## Hg₂Ca [P6/mmm]
r2SCAN meta-GGA results
300 K volume: 25.87 A^3/atom
density at 300 K: 9.44 g/cm^3
B_static: 42 GPa
incompressibility at 0 K: 41 GPa
incompressibility at 300 K: 37 GPa
constant-pressure heat capacity at 300 K: 78.6 J/(mol K)

## Sn₂Ag₃Ge₃P₆ [I-43m]
r2SCAN meta-GGA results
300 K volume: 21.17 A^3/atom
density at 300 K: 5.41 g/cm^3
B_static: 70 GPa
incompressibility at 0 K: 69 GPa
incompressibility at 300 K: 67 GPa
constant-pressure heat capacity at 300 K: 321 J/(mol K)
observed: volume 20.26 Å³/atom (diffraction)

## MnBa₂Te₃ [Pnma]
r²SCAN+rVV10 results
300 K volume: 36.83 A^3/atom
density at 300 K: 5.35 g/cm^3
B_static: 33 GPa
incompressibility at 0 K: 33 GPa
incompressibility at 300 K: 32 GPa
constant-pressure heat capacity at 300 K: 149.4 J/(mol K)
observed: volume 36.36 Å³/atom (diffraction)

## Sr2Bi [I4/mmm]
r²SCAN+rVV10 results
300 K volume: 39.40 A^3/atom
density at 300 K: 5.40 g/cm^3
B_static: 28 GPa
incompressibility at 0 K: 27 GPa
incompressibility at 300 K: 26 GPa
constant-pressure heat capacity at 300 K: 76.2 J/(mol K)
observed: volume 36.98 Å³/atom (diffraction), density 5.75 g/cm³ (La2Sb type, X-ray diffraction)

## Bi₂Se₃O₁₀ [C2/c]
r2SCAN meta-GGA results
300 K volume: 15.24 A^3/atom
density at 300 K: 5.92 g/cm^3
B_static: 33 GPa
incompressibility at 0 K: 32 GPa
incompressibility at 300 K: 30 GPa
constant-pressure heat capacity at 300 K: 291 J/(mol K)
observed: volume 14.59 Å³/atom (173 K, diffraction)

## Ta₄Ba₅O₁₅ [P-3m1]
r2SCAN meta-GGA results
300 K volume: 14.56 A^3/atom
density at 300 K: 7.84 g/cm^3
B_static: 126 GPa
incompressibility at 0 K: 123 GPa
incompressibility at 300 K: 120 GPa
constant-pressure heat capacity at 300 K: 492 J/(mol K)
observed: volume 14.23 Å³/atom (diffraction)

## MoCaO₃ [P2₁/c]
r²SCAN+U results
300 K volume: 12.12 A^3/atom
density at 300 K: 5.04 g/cm^3
B_static: 179 GPa
incompressibility at 0 K: 174 GPa
incompressibility at 300 K: 172 GPa
constant-pressure heat capacity at 300 K: 99.5 J/(mol K)
observed: MoCaO3 (Pnma): volume 11.84 Å³/atom (diffraction); MoCaO3 (perovskite type, Pnma): density 5.171 g/cm³ (X-ray cell volume)

## NiCoSi₄ [P4/mmm]
r2SCAN meta-GGA results
300 K volume: 12.78 A^3/atom
density at 300 K: 4.98 g/cm^3
B_static: 188 GPa
incompressibility at 0 K: 183 GPa
incompressibility at 300 K: 180 GPa
constant-pressure heat capacity at 300 K: 127.8 J/(mol K)

## Cd₇MgTe₈ [F-43m]
r²SCAN+rVV10 results
300 K volume: 34.61 A^3/atom
density at 300 K: 5.49 g/cm^3
B_static: 42 GPa
incompressibility at 0 K: 42 GPa
incompressibility at 300 K: 41 GPa
constant-pressure heat capacity at 300 K: 389 J/(mol K)

## Hf5BN4 [I4/m]
r2SCAN meta-GGA results
300 K volume: 12.14 A^3/atom
density at 300 K: 13.12 g/cm^3
B_static: 254 GPa
incompressibility at 0 K: 249 GPa
incompressibility at 300 K: 246 GPa
constant-pressure heat capacity at 300 K: 201 J/(mol K)

## orthorhombic PdSe₂
r²SCAN+rVV10 results
300 K volume: 21.76 A^3/atom
density at 300 K: 6.73 g/cm^3
constant-pressure heat capacity at 300 K: 71.1 J/(mol K)
specific heat c at T = 300 K: 0.269 J/g·K
observed: volume 21.20 Å³/atom (diffraction), density 6.77 g/cm³ (distorted pyrite-type orthorhombic)

## VGdO₃ [Pnma]
r²SCAN+U results
300 K volume: 11.65 A^3/atom
density at 300 K: 7.30 g/cm^3
B_static: 194 GPa
incompressibility at 0 K: 190 GPa
incompressibility at 300 K: 187 GPa
constant-pressure heat capacity at 300 K: 99.0 J/(mol K)
observed: density 7.41 g/cm³ (perovskite, from unit-cell volume), heat capacity 98.4 J/(mol K) (298 K)

## scheelite ZrGeO₄
r2SCAN meta-GGA results
300 K volume: 10.57 A^3/atom
density at 300 K: 5.96 g/cm^3
B_static: 225 GPa
incompressibility at 0 K: 219 GPa
incompressibility at 300 K: 217 GPa
constant-pressure heat capacity at 300 K: 108.0 J/(mol K)
observed: volume 10.41 Å³/atom (diffraction), bulk modulus 238 GPa (high-pressure angle-dispersive powder X-ray diffraction)

## AlGa₇As₈ [F-43m]
r2SCAN meta-GGA results
300 K volume: 22.93 A^3/atom
density at 300 K: 5.04 g/cm^3
B_static: 73 GPa
incompressibility at 0 K: 72 GPa
incompressibility at 300 K: 71 GPa
constant-pressure heat capacity at 300 K: 371 J/(mol K)

## Al₆Ge₅ [R-3c]
r2SCAN meta-GGA results
300 K volume: 20.29 A^3/atom
density at 300 K: 3.91 g/cm^3
B_static: 74 GPa
incompressibility at 0 K: 72 GPa
incompressibility at 300 K: 71 GPa
constant-pressure heat capacity at 300 K: 252 J/(mol K)

## perovskite TiYO₃
r²SCAN+U results
300 K volume: 11.77 A^3/atom
density at 300 K: 5.22 g/cm^3
B_static: 186 GPa
incompressibility at 0 K: 180 GPa
incompressibility at 300 K: 175 GPa
constant-pressure heat capacity at 300 K: 100.5 J/(mol K)
observed: volume 11.47 Å³/atom (127 K, diffraction), bulk modulus 163 GPa (orthorhombic perovskite (GdFeO3 type), 295 K, synchrotron powder XRD in diamond-anvil cell)

## Ga₂Co₂₁B₆ [Fm-3m]
r2SCAN meta-GGA results
300 K volume: 9.84 A^3/atom
density at 300 K: 8.39 g/cm^3
B_static: 229 GPa
electronic contribution to the heat capacity: 20 J/(mol K)

## GaInZnO₄ [R3m]
r2SCAN meta-GGA results
300 K volume: 11.76 A^3/atom
density at 300 K: 6.33 g/cm^3
B_static: 181 GPa
incompressibility at 0 K: 176 GPa
incompressibility at 300 K: 174 GPa
constant-pressure heat capacity at 300 K: 137.2 J/(mol K)
observed: GaInZnO4 (amorphous): density 5.9 g/cm³ (film, X-ray reflectivity)

## CrLaTeO₆ [P-31c]
r²SCAN+U results
300 K volume: 13.51 A^3/atom
density at 300 K: 5.66 g/cm^3
B_static: 143 GPa
incompressibility at 0 K: 140 GPa
incompressibility at 300 K: 139 GPa
constant-pressure heat capacity at 300 K: 167.4 J/(mol K)

## Al₂Ag₂Se₃S [C2]
r2SCAN meta-GGA results
300 K volume: 23.86 A^3/atom
density at 300 K: 4.69 g/cm^3
B_static: 56 GPa
incompressibility at 0 K: 56 GPa
incompressibility at 300 K: 56 GPa
constant-pressure heat capacity at 300 K: 183.2 J/(mol K)

## spinel MnFe2O4 [Fd-3m]
r²SCAN+U results
300 K volume: 11.20 A^3/atom
density at 300 K: 4.88 g/cm^3
B_static: 172 GPa
incompressibility at 0 K: 168 GPa
incompressibility at 300 K: 167 GPa
constant-pressure heat capacity at 300 K: 138.6 J/(mol K)
observed: volume 10.96 Å³/atom (diffraction), density 4.99 g/cm³ (polycrystal, X-ray density), bulk modulus 185 GPa (spinel), heat capacity 149.6 J/(mol K) (300 K)

## Ti₃SiC₂ MAX phase
r2SCAN meta-GGA results
300 K volume: 12.13 A^3/atom
density at 300 K: 4.47 g/cm^3
B_static: 193 GPa
incompressibility at 0 K: 188 GPa
incompressibility at 300 K: 186 GPa
constant-pressure heat capacity at 300 K: 113.4 J/(mol K)
observed: volume 12.06 Å³/atom (diffraction), density 4.53 g/cm³ (ceramic), bulk modulus 206 GPa (MAX phase), heat capacity 110 J/(mol K) (ceramic, 298 K)

## Sc5Pd4Si6 [Immm]
r2SCAN meta-GGA results
300 K volume: 16.79 A^3/atom
density at 300 K: 5.40 g/cm^3
B_static: 130 GPa
incompressibility at 0 K: 127 GPa
incompressibility at 300 K: 125 GPa
constant-pressure heat capacity at 300 K: 344 J/(mol K)
observed: volume 16.50 Å³/atom (293 K, diffraction)

## CaLaGaO4 [Pnma]
r2SCAN meta-GGA results
300 K volume: 15.61 A^3/atom
density at 300 K: 4.75 g/cm^3
B_static: 114 GPa
incompressibility at 0 K: 112 GPa
incompressibility at 300 K: 111 GPa
constant-pressure heat capacity at 300 K: 142.8 J/(mol K)
observed: CaLaGaO4 (Pna21): volume 15.49 Å³/atom (diffraction)